DFT results

| formula | space group | system | experiment | theory | remark | result |
|---|---|---|---|---|---|---|
| RbTlO2 | R-3m | - | - | HSE | - | volume 16.7 Å³/atom |
| CsNaBe2F6 | P21 | - | - | r²SCAN | - | calculated direct band gap 7.52 eV |
| CoNiSi4 | I41/amd | -1.6% uniaxial strain along [110] | - | MACE-MPA-0 (machine-learned potential) | - | volume 13.1 Å³/atom |
| double perovskite ScNaCs2F6 | - | - | - | r²SCAN | - | calculated Eg 7.68 eV |
| tetragonal Al5RuW2 | No. 123 | - | - | PET-MAD-S 1.6 (machine-learned potential) | - | lowest optical phonon frequency at Γ (imaginary shown as negative) 47.77 cm-1 |
| rhombohedral Al4NiGdGe2 | No. 166 | - | saturation moment per atom 0.8375 μB (single crystal, in a saturating field, 1.8 K, magnetisation at 7 T) | r²SCAN | the magnetic order is undecided | net magnetic moment μ 0.00 μB/atom |
| SrIr | P63/mmc | - | - | r²SCAN | - | net magnetic moment μ 0.00 μB/atom |
| monoclinic HfO2 | - | - | band gap 5.9 eV | HSE06@PBE | - | calculated Eg 5.89 eV |